- MgInCu$_4$ in F$\bar{4}$3m: DFT (r2SCAN) density 7.669 g/cm³, mean distance to the nearest neighbour 2.608 Å, lattice constant a 6.984 Å, mean distance from the In site to its 16 nearest neighbours 2.928 Å; vs measured: a = 7.059 Å (diffraction)
- SbHCl$_6$ in P$\bar{1}$: r²SCAN+rVV10 mean electron mass 3.90 m_e
- Bi2Se2Te in R3m: r²SCAN+D3(BJ) volume 30.8 Å³/atom; vs measured: Bi2Se2Te (R-3m): volume = 29.43 Å³/atom (diffraction)
- Sc$_3$TeSe in P2$_1$/m, start: r²SCAN: G₀W₀@r²SCAN lifetime of electrons at 2 eV by G0W0 3.6 fs, inelastic mean free path of electrons at 2 eV by G0W0 0.7 nm, inelastic mean free path of electrons at 5 eV by G0W0 0.3 nm
- La$_2$NiGa$_3$ in Fmmm: DFT (r2SCAN) electrons per atom (filled shells, La 5d) 2.0, band centre from the Fermi level (filled shells, La 5d) -1.92 eV, electrons per atom (filled shells, La 4f) 0.1, band centre from the Fermi level (filled shells, La 4f) -1.22 eV, electrons per atom (filled shells, Ni 3d) 8.9, band centre from the Fermi level (filled shells, Ni 3d) -1.62 eV
- film of cubic Si (110) on cubic K$_3$AuO (110): r²SCAN+rVV10 with HSE06 band edges valence offset (film less substrate) 0.462 eV, conduction offset (film less substrate) 0.171 eV
- Mg3BeS4 in I-42m: the study of doping limits (r²SCAN, against HSE06's band edges) n-type doping limit below the conduction-band bottom 0.24 eV, p-type doping limit above the valence-band top 0.51 eV, lower doping limit 0.24 eV
- Sr$_2$RhPdBi$_2$ in Ibam: r²SCAN+rVV10 field gradient Vzz (Pd) 3.07 ×10²¹ V/m², field gradient's asymmetry (Pd) 0.43, quadrupole coupling size (Pd) 49.0 MHz, highest NQR line (Pd) 14.2 MHz, field gradient Vzz (Bi) 3.52 ×10²¹ V/m², field gradient's asymmetry (Bi) 0.70
- ZnS in P3m1, Zn on S's site, site 1b at 1/3 2/3 0.84, in the growth that favours it most: r²SCAN with HSE06 band edges formation energy with Fermi level at valence band top (charge +2) -0.56 eV, formation energy with Fermi level at valence band top (charge +1) 1.15 eV, formation energy with Fermi level at valence band top (charge 0) 3.06 eV, formation energy with Fermi level at valence band top (charge -1) 5.88 eV, formation energy with Fermi level at valence band top (charge -2) 9.31 eV
- MoO$_3$ in P4/nmm: hybrid DFT (HSE06) calculated band gap 0.82 eV; vs measured: MoO3 (Pnma): band gap = 2.8 eV (powder, diffuse reflectance)
- β-PdZn in P4/mmm: DFT (r2SCAN) resistivity times mean free path along worst axis 13.9 ×10⁻¹⁶ Ω m²
- BaCu2SbAs in P4/nmm: DFT (r2SCAN) bulk modulus 67 GPa
- MgPtO$_3$ in R3c: DFT (r2SCAN) volume 10.5 Å³/atom
- U2O3Cl4 in C2/m: hybrid DFT (HSE06) calculated least direct gap 3.39 eV
- LaPdAl in Pbcm: DFT (r2SCAN) electrons per atom (filled shells, La 5d) 2.2, band centre from the Fermi level (filled shells, La 5d) -2.04 eV, electrons per atom (filled shells, La 4f) 0.2, band centre from the Fermi level (filled shells, La 4f) -1.82 eV, electrons per atom (filled shells, Pd 4d) 9.2, band centre from the Fermi level (filled shells, Pd 4d) -3.58 eV
- Ru$_5$IrNi$_3$ in P31m: DFT (PBEsol) lowest optical phonon at the zone centre (negative if imaginary) 113.0 cm⁻¹